Calculated properties

Formula; Symmetry; Method; Remark; Result; expt.
fcc Ca; Fm3̄m; optB86b-vdW; -; "longitudinal sound speed 4.10 km s⁻¹; S-wave velocity V_S 2.16 km s⁻¹; Debye temperature θ_D 205 K"; longitudinal speed of sound 4180 m/s (fcc (A1), 348 K), transverse speed of sound 2.49 km/s, Debye temperature 230 K (compiled low-temperature limit)
hcp Tc; P6₃/mmc; DFT-LDA; -; "longitudinal sound speed 6.84 km s⁻¹; S-wave velocity V_S 3.64 km s⁻¹; Debye temperature θ_D 505 K"; longitudinal speed of sound 6.22 km/s (hcp, polycrystal, 298 K), transverse speed of sound 3270 m/s (hcp, polycrystal, 298 K), Debye temperature 411 K (A3)
CaWO₄; I4₁/a; PBE+D3; -; "longitudinal sound speed 4.54 km s⁻¹; S-wave velocity V_S 2.40 km s⁻¹; Debye temperature θ_D 337 K"; longitudinal speed of sound 4.697 km/s (tetragonal, 293 K, Hill average of measured adiabatic single-crystal elastic constants), transverse speed of sound 2.465 km/s (tetragonal, 295 K, Hill average of single-crystal elastic constants), Debye temperature 348.1 K (tetragonal, 295 K, from elastic constants, Hill average of measured adiabatic single-crystal elastic constants)
amorphous Si62Mg17Y11B10 oxynitride with 20% N; -; r2SCAN+rVV10; a learned potential made the glass; "longitudinal speed of sound 6.45 km s⁻¹; transverse sound speed c_T 3.64 km s⁻¹"; -
CsCl-type TlBr; Pm-3m; revPBE; -; "longitudinal sound speed 1.78 km s⁻¹; S-wave velocity V_S 0.846 km s⁻¹; Debye temperature θ_D 79.7 K"; longitudinal speed of sound 2.142 km/s (CsCl type, single crystal, 298 K, Hill average of single-crystal constants, ultrasonic pulse), transverse speed of sound 1.096 km/s (CsCl type, single crystal, 298 K, Hill average of single-crystal constants, ultrasonic pulse), Debye temperature 116 K (cubic, single crystal)